DFT results

Calculations on ZnO (F$\bar{4}$3m, no. 216) with PET-OMAD-S (machine-learned potential) yield a mean linear expansion coefficient α at 300 K of 3.366 ppm/K, a Grüneisen parameter at 300 K of 0.509, a constant-pressure heat capacity at 300 K of 40.44 J/(mol K) and an entropy at 298.15 K of 45.76 J/(mol K). When ZnO (P63mc) is measured, the linear thermal expansion coefficient is 3 10⁻⁶/K (ceramic, 298 K, 0.5% porosity), the Grüneisen parameter is 0.81 and the standard entropy is 43.64 J/(mol K) (single crystal, 298.15 K, calorimetry). When ZnO (wurtzite, P63mc) is measured, the heat capacity is 40.2 J/(mol K) (298 K).

With PET-OMAD-S (machine-learned potential), we obtain for CsCl-type LiAg (Pm$\bar{3}$m, no. 221) a mean linear expansion coefficient α at 300 K of 34.05 ppm/K, a Grüneisen parameter at 300 K of 1.992, a constant-pressure heat capacity at 300 K of 47.16 J/(mol K) and an entropy at 298.15 K of 67.10 J/(mol K).

With DFT-PBE, we obtain for NaH (Fm$\bar{3}$m, no. 225) (remark: doubtful) a mean linear expansion coefficient α at 300 K of 37.35 ppm/K, a Grüneisen parameter at 300 K of 1.284, a constant-pressure heat capacity at 300 K of 36.14 J/(mol K) and an entropy at 298.15 K of 38.96 J/(mol K). As measured, NaH (Fm-3m) has a linear thermal expansion coefficient of 64 10⁻⁶/K (300 to 673 K), a heat capacity of 36.39 J/(mol K) (298 K) and a standard entropy of 40.02 J/(mol K) (298 K).

Calculations on Si$_{3}$C$_{5}$ (P$\bar{4}$3m, no. 215) with DFT-PBEsol yield a mean linear expansion coefficient α at 300 K of 2.540 ppm/K, a Grüneisen parameter at 300 K of 0.827, a constant-pressure heat capacity at 300 K of 101.44 J/(mol K) and an entropy at 298.15 K of 58.656 J/(mol K).

Calculations on defect chalcopyrite CdGa$_{2}$Te$_{4}$ with PET-OMAD-S (machine-learned potential) yield a mean linear expansion coefficient α at 300 K of 9.857 ppm/K, a Grüneisen parameter at 300 K of 0.662, a constant-pressure heat capacity at 300 K of 169.89 J/(mol K) and an entropy at 298.15 K of 308.49 J/(mol K).

Calculations on Mg$_{4}$Ag$_{4}$Bi$_{3}$Sb (P$\bar{4}$3m, no. 215) with PET-OMAD-S (machine-learned potential) yield a mean linear expansion coefficient α at 300 K of 19.21 ppm/K, a Grüneisen parameter at 300 K of 1.915, a constant-pressure heat capacity at 300 K of 300.0 J/(mol K) and an entropy at 298.15 K of 520.8 J/(mol K).

Calculations on La$_{4}$As$_{3}$P (Pm$\bar{3}$m, no. 221) with PET-OMAD-S (machine-learned potential) yield a mean linear expansion coefficient α at 300 K of 5.650 ppm/K, a Grüneisen parameter at 300 K of 0.940, a constant-pressure heat capacity at 300 K of 195.52 J/(mol K) and an entropy at 298.15 K of 349.12 J/(mol K).

Calculations on rock-salt LaAs with PET-OMAD-S (machine-learned potential) yield a mean linear expansion coefficient α at 300 K of 12.49 ppm/K, a Grüneisen parameter at 300 K of 2.008, a constant-pressure heat capacity at 300 K of 49.94 J/(mol K) and an entropy at 298.15 K of 90.06 J/(mol K).

With DFT-PBEsol, we obtain for hexagonal MgB$_{2}$ a mean linear expansion coefficient α at 300 K of 8.231 ppm/K, a Grüneisen parameter at 300 K of 1.291, a constant-pressure heat capacity at 300 K of 49.26 J/(mol K) and an entropy at 298.15 K of 34.23 J/(mol K). Measurements on it find a linear thermal expansion coefficient of 8.3 10⁻⁶/K (298 K, approximate value), a heat capacity of 11.43 cal/(mol K) (293 K) and a standard entropy of 8.6 cal/(mol K) (298 K).

Calculations on Sr$_{3}$CaF$_{8}$ (Pm$\bar{3}$m, no. 221) with PET-OMAD-S (machine-learned potential) yield a mean linear expansion coefficient α at 300 K of 19.47 ppm/K, a Grüneisen parameter at 300 K of 1.760, a constant-pressure heat capacity at 300 K of 279.0 J/(mol K) and an entropy at 298.15 K of 319.7 J/(mol K).

Calculations on TaNb (Pm$\bar{3}$m, no. 221) with PET-OMAD-S (machine-learned potential) yield a mean linear expansion coefficient α at 300 K of 8.471 ppm/K, a Grüneisen parameter at 300 K of 1.781, a constant-pressure heat capacity at 300 K of 48.96 J/(mol K) and an entropy at 298.15 K of 81.46 J/(mol K).

Calculations on Cs$_{3}$RbBr$_{4}$ (Pm$\bar{3}$m, no. 221) with DFT-PBEsol yield a mean linear expansion coefficient α at 300 K of 38.63 ppm/K, a Grüneisen parameter at 300 K of 1.628, a constant-pressure heat capacity at 300 K of 209.28 J/(mol K) and an entropy at 298.15 K of 463.44 J/(mol K).

With DFT-PBEsol, we obtain for NbVIr$_{6}$ (Fm$\bar{3}$m, no. 225) a mean linear expansion coefficient α at 300 K of 6.402 ppm/K, a Grüneisen parameter at 300 K of 2.399, a constant-pressure heat capacity at 300 K of 194.72 J/(mol K) and an entropy at 298.15 K of 264.00 J/(mol K).

Calculations on rock-salt LiBr (Fm$\bar{3}$m, no. 225) with DFT-PBEsol yield a mean linear expansion coefficient α at 300 K of 43.64 ppm/K, a Grüneisen parameter at 300 K of 1.925, a constant-pressure heat capacity at 300 K of 50.66 J/(mol K) and an entropy at 298.15 K of 72.04 J/(mol K). In experiments on it, the linear thermal expansion coefficient is 49 10⁻⁶/K (rock-salt), the Grüneisen parameter is 1.88 (NaCl structure, 298 K, thermal expansion data), the heat capacity is 48.91 J/(mol K) (298 K) and the standard entropy is 74.27 J/(mol K) (298.15 K).

Calculations on Mo (Im-3m) (at 5 GPa) with DFT-PBEsol yield a mean linear expansion coefficient α at 300 K of 4.416 ppm/K, a Grüneisen parameter at 300 K of 1.542, a constant-pressure heat capacity at 300 K of 23.65 J/(mol K) and an entropy at 298.15 K of 28.01 J/(mol K). When Mo (Im-3m) at ambient pressure is measured, the linear thermal expansion coefficient is 5 10⁻⁶/K (298 K), the heat capacity is 24.5 J/(mol K) (273 to 373 K, mean over range) and the standard entropy is 6.83 cal/(mol K) (298 K, low-temperature calorimetry). When Mo (bcc, Im-3m) at ambient pressure is measured, the Grüneisen parameter is 1.57.

Calculations on alpha-CsCl (Pm$\bar{3}$m, no. 221) with DFT-PBEsol yield a mean linear expansion coefficient α at 300 K of 49.22 ppm/K, a Grüneisen parameter at 300 K of 2.284, a constant-pressure heat capacity at 300 K of 54.14 J/(mol K) and an entropy at 298.15 K of 101.84 J/(mol K). Experiment gives it a linear thermal expansion coefficient of 53 10⁻⁶/K, a Grüneisen parameter of 2.043 (CsCl type, 286 K), a heat capacity of 52.44 J/(mol K) (298 K) and a standard entropy of 101.17 J/(mol K) (298 K).

Calculations on CsCl-type IrAl (at 10 GPa) with DFT-PBEsol yield a mean linear expansion coefficient α at 300 K of 6.284 ppm/K, a Grüneisen parameter at 300 K of 1.958, a constant-pressure heat capacity at 300 K of 44.50 J/(mol K) and an entropy at 298.15 K of 51.20 J/(mol K).

Calculations on Nb with PET-OMAD-S (machine-learned potential) yield a mean linear expansion coefficient α at 300 K of 8.324 ppm/K, a Grüneisen parameter at 300 K of 1.619, a constant-pressure heat capacity at 300 K of 24.30 J/(mol K) and an entropy at 298.15 K of 37.41 J/(mol K). Experiment gives it a linear thermal expansion coefficient of 7.2 10⁻⁶/K (mean up to 100 C), a Grüneisen parameter of 1.7, a heat capacity of 24.6 J/(mol K) (298.15 K, evaluated compilation) and a standard entropy of 36.55 J/(mol K) (A2 (bcc), 298 K).

With DFT-PBEsol, we obtain for Rh a mean linear expansion coefficient α at 300 K of 7.689 ppm/K, a Grüneisen parameter at 300 K of 2.293, a constant-pressure heat capacity at 300 K of 24.68 J/(mol K) and an entropy at 298.15 K of 30.66 J/(mol K). When it is measured, the linear thermal expansion coefficient is 8.2 10⁻⁶/K (298 K, CRC Handbook value), the Grüneisen parameter is 2.26, the heat capacity is 25.5 J/(mol K) (fcc, 293 K) and the standard entropy is 31.8 J/(mol K) (fcc, 298 K).

With DFT-PBEsol, we obtain for B2 NiAl (Pm$\bar{3}$m, no. 221) a mean linear expansion coefficient α at 300 K of 11.72 ppm/K, a Grüneisen parameter at 300 K of 1.919, a constant-pressure heat capacity at 300 K of 45.88 J/(mol K) and an entropy at 298.15 K of 51.30 J/(mol K). When it is measured, the linear thermal expansion coefficient is 15 10⁻⁶/K, the heat capacity is 45.9 J/(mol K) (300 K) and the standard entropy is 54.1 J/(mol K) (cubic, 298 K).

Calculations on Ca$_{3}$Tl$_{2}$Cd (P$\bar{3}$m1, no. 164) with PET-OMAD-S (machine-learned potential) yield a mean linear expansion coefficient α at 300 K of 22.19 ppm/K, a Grüneisen parameter at 300 K of 1.597, a constant-pressure heat capacity at 300 K of 150.54 J/(mol K) and an entropy at 298.15 K of 278.64 J/(mol K).

With DFT (LDA), we obtain for CsCl-type MgPd (Pm$\bar{3}$m, no. 221) a mean linear expansion coefficient α at 300 K of 14.03 ppm/K, a Grüneisen parameter at 300 K of 1.919, a constant-pressure heat capacity at 300 K of 47.66 J/(mol K) and an entropy at 298.15 K of 62.92 J/(mol K).

Calculations on BaCd$_{2}$As$_{2}$ (C2/m, no. 12) with DFT-PBEsol yield a mean linear expansion coefficient α at 300 K of 13.97 ppm/K, a Grüneisen parameter at 300 K of 1.435, a constant-pressure heat capacity at 300 K of 123.50 J/(mol K) and an entropy at 298.15 K of 215.90 J/(mol K).

Calculations on MgZnSe2 (P-4m2) with PET-OMAD-S (machine-learned potential) yield a mean linear expansion coefficient α at 300 K of 6.444 ppm/K, a Grüneisen parameter at 300 K of 0.642, a constant-pressure heat capacity at 300 K of 93.72 J/(mol K) and an entropy at 298.15 K of 140.88 J/(mol K).